Simulation summary

Rb2BaCr2O8 in R-3m, neutral Rb vacancy, Rb-rich / r2SCAN / defect formation enthalpy ΔHf 5.78 eV
Mg3N2 in Ia-3 / r2SCAN / directionally averaged linear thermal expansion coefficient αL at 100 K 2.0 ppm/°C / directionally averaged linear thermal expansion coefficient αL at 200 K 6.3 ppm/°C / directionally averaged linear thermal expansion coefficient αL at 300 K 8.7 ppm/°C / directionally averaged linear thermal expansion coefficient αL at 400 K 9.9 ppm/°C / directionally averaged linear thermal expansion coefficient αL at 500 K 10.6 ppm/°C / directionally averaged linear thermal expansion coefficient αL at 700 K 11.2 ppm/°C [measured: Mg3N2 (Ia-3): linear thermal expansion coefficient = 11.4 10⁻⁶/K (film, 100 nm, 300 to 900 K, X-ray diffraction)]
RaSiH6 in R-3m / r²SCAN shifted to the HSE06 gap / E_onset (direct absorption, α = 1/μm) 3.95 eV / computed absorption edge offset above Eg 1.19 eV / E_onset (direct absorption, α = 10/μm) 4.77 eV / linear absorption coefficient (direct transitions, 589 nm) 0.00 per μm / ideal solar cell efficiency η (thickness L = 0.5 μm, direct absorption) 0.1 %
ZnInSn in P-1 / r2SCAN / volume-normalized absorption cross section of a small nanosphere in water (400–700 nm) 5.0 μm²/μm³ / volume-normalized absorption cross section of a small nanosphere in water (700–1350 nm) 1.5 μm²/μm³
LaMnTiPb2 in I-4m2 / LDA (remark: not the ground state; doubtful) / atomic volume 23.0 Å³/atom
SrWO4(001)/BaSrTi2O6(110) [perovskite (100)] heterojunction / r²SCAN+rVV10 with HSE06 band edges / ΔEv (SrWO4 relative to BaSrTi2O6) -1.87 eV / ΔEc (SrWO4 relative to BaSrTi2O6) 0.78 eV
SrPd6As2 in P4/mmm / r2SCAN / atomic volume 17.9 Å³/atom
PdSi64 in R-3m / r2SCAN / density-of-states mass of conduction electrons 1.3 m0 / 300 K effective density of conduction-band states NC 3.5e+19 cm^-3 / splitting between the lowest and second-lowest conduction bands 0.03 eV / hole effective mass mh* 0.32 m0 / density-of-states mass md* for holes 1.0 m0 / valence band effective density of states Nv at 300 K 2.6e+19 cm^-3
SrCaNI in R3m / PET-OMat-S (machine-learned potential) / G_Hill 27.41 GPa / Young's modulus (Voigt–Reuss–Hill average) 68.33 GPa / total energy with respect to the R-3m structure -0.70 meV atom⁻¹ / Poisson's ratio νH in the Hill approximation 0.246 / longitudinal sound speed in the polycrystalline material 4.295 km/s / polycrystalline transverse sound velocity 2.492 km/s
NiMnTaO6 in P42nm / r²SCAN+U / computed bandgap energy 0.00 eV
SrNiCuZn in R3m / BLYP / formation energy from the elements -0.30 eV atom⁻¹
alpha-FeP4, substitutional C impurity at the P site, site 4e at 0.49 0.22 0.97 / r²SCAN with HSE06 band edges / number of unpaired electrons in the 0 charge state 1 / number of unpaired electrons in the -1 charge state 0.00
Bi2MgS4 in C2/m / r2SCAN / compression modulus 33 GPa
Ga4AlSbAs4 in R3m / TASK / computed bandgap energy 0.69 eV
GdTa3O9 in P21/m / r2SCAN / magnetic moment per atom 0.00 μB per atom
Na4TiO4 in P-1, at 600 K / r2SCAN / phonon frequency at which cumulative κ_lat reaches 50% of the total 64 cm-1 / phonon frequency at which cumulative κ_lat reaches 90% of the total 192 cm-1
YSc(AsO4)2 in I-4m2 / r2SCAN / Y-site Vzz 3.20 ×10²¹ V/m² / asymmetry parameter of the electric field gradient at Y 0.00 / Sc-site Vzz -0.132 ×10²¹ V/m² / asymmetry parameter of the electric field gradient at Sc 0.00 / magnitude of e²qQ/h at the Sc site 0.702 MHz / max. NQR freq. (Sc) 0.150 MHz
RuMo2Se4 in P-1 / r²SCAN shifted to the HSE06 gap / computed absorption edge offset above Eg 0.01 eV / E_onset (direct absorption, α = 10/μm) 1.48 eV / linear absorption coefficient (direct transitions, 589 nm) 24 per μm / ideal solar cell efficiency η (thickness L = 0.5 μm, direct absorption) 31.8 %
wadsleyite (Mg2SiO4), H at an interstitial site, in the growth that favours it most / r²SCAN with HSE06 band edges / defect formation energy at mid-gap 1.23 eV
olivine-type Mg2GeS4 / r²SCAN shifted to the HSE06 gap / n(0) 2.23 / high-frequency dielectric constant ε∞ 4.99 / index of refraction at 589 nm 2.32 / birefringence in the long-wavelength limit 0.108 / double refraction for 589 nm light 0.124 / Abbe no. 21
Sr7HfN6 in Pbcn / HSE06 / computed Eg^dir 2.04 eV
ZrRu on Ge(111) / r2SCAN / interface energy E_int 0.55 J/m2
Au4Ag5 in I4/mmm / r2SCAN / formation energy from the elements -0.07 eV atom⁻¹
Nb2VSe4 in C2/m, (010) surface plane, 8.6 Å film / LDA (remark: not the ground state) / magnetic moment per atom 0.36 μB per atom
ZrIn in P4/mmm / r2SCAN / formation energy from the elements -0.43 eV atom⁻¹
Pd2Ge in P4/nmm / HSE06 / computed bandgap energy 0.00 eV
KLuO2 in R-3m, (11-20) surface plane, 6.7 Å film / HSE06 / computed minimum direct energy gap 3.443 eV
Sn3O4 in P42/mbc, O vacancy, site 8g at 0.33 0.83 0.25 / r²SCAN with HSE06 band edges (remark: further charges may be stable) / E_ZPL (electron capture, initial charge +1) 1.69 eV / Franck–Condon shift for electron capture at charge +1 0.72 eV / mean energy of the phonons coupled to electron capture by a center of charge +1 34 meV / lower-bound Huang-Rhys factor for capture of an electron by the defect with charge +1 21.0 / classical barrier height Eb for radiationless electron capture at defect charge +1 0.33 eV / peak photon energy emitted if electron capture by the +1 charge state is radiative 0.97 eV
In3P2 in P-4m2 / r²SCAN+rVV10 / atomic volume 25.8 Å³/atom
NiRuPt2 in I4/mmm / r2SCAN / nearest-neighbour bond length d(Ni–Ru) 2.68 Å / first-neighbor distance r(Pt–Pt) 2.68 Å
C11H16Cl2N2OPdS in P-1 / HSE06 / computed Eg^dir 3.55 eV / computed Eg^SOC 3.50 eV
Cs5NpS6 in C2/m / r²SCAN+rVV10 / occupied S 3p band centre relative to the VBM -1.31 eV